Computed values

Re3Se3SBr (space group P-1)
functional: HSE06
calculated minimum direct energy gap: 1.79 eV

Co2RuTa (space group P4/mmm)
functional: PBE
softest optical mode frequency at q = 0 (negative if unstable): 136.3 cm⁻¹

SrWSe4 (space group I41/a)
functional: PET-OMAD-S (machine-learned potential)
softest optical mode frequency at q = 0 (negative if unstable): 15.39 cm⁻¹

Hf2InC MAX phase (space group P63/mmc)
functional: MACE-MPA-0 (machine-learned potential)
mean atomic volume: 18 Å³ per atom

niobium monocarbide (NbC) (space group P6_3/mmc), constrained to the NbN lattice
functional: PET-MAD-S 1.6 (machine-learned potential)
second-order elastic constant C44: 198.6 GPa
ν_VRH: 0.205
isotropic aggregate VP: 8.814 km s⁻¹
speed of sound (shear waves, polycrystal): 5.366 km s⁻¹
Debye characteristic temperature from elastic data: 800.4 K
measured: unstrained NbC (Fm-3m): Debye temperature 790 K (calorimetric, T³ term of the low-temperature heat capacity); unstrained NbC (fcc, Fm-3m): Poisson's ratio 0.21

CCaI3NS (space group P-1)
functional: r2SCAN, of the electrons alone
optical birefringence: 1.230
RI: 2.288

calcium fluoride (CaF2) (space group Fm-3m), -2% (001) biaxial strain
functional: PBEsol
effective mass of electrons: 0.55 m_e

BrCl2MgTl (space group P4/mbm)
functional: r2SCAN+rVV10
ρ_calc: 4.97 g/cc
energy relative to competing phases: 26 meV atom⁻¹
E_coh: 3.35 eV/atom